Calculated properties

We ran DFT-HSE06 on VHgCsCl6 (#5) and found that its theoretical least direct gap is 2.97 eV and its theoretical band gap with spin-orbit coupling is 2.97 eV.
When AgK2F3 (#71) is calculated with DFT-r2SCAN, the theoretical least direct gap is 2.77 eV.
When MoNaK2O3F3 (#102) is calculated with DFT-r2SCAN, the theoretical least direct gap is 3.34 eV.
We ran r2SCAN+rVV10 on Sr4Sb2O (#11) and found that its theoretical least direct gap is 0.94 eV and its theoretical band gap with spin-orbit coupling is 0.85 eV.
We ran DFT-r2SCAN on Ti2ZnBaN4 (#190) and found that its theoretical least direct gap is 2.24 eV.
When hafnium(IV) oxide (#205) is calculated with DFT-HSE06, the theoretical least direct gap is 6.13 eV. Experimentally, HfO2 (monoclinic, P21/c) has a smallest direct gap of 5.61 eV (powder, 300 K, diffuse reflectance).
When GaScCa (#62) is calculated with DFT-HSE06, the theoretical least direct gap is 0.52 eV and the theoretical band gap with spin-orbit coupling is 0.43 eV.
When InLaBa2S5 (#36) is calculated with DFT-HSE06, the theoretical least direct gap is 2.54 eV and the theoretical band gap with spin-orbit coupling is 2.52 eV.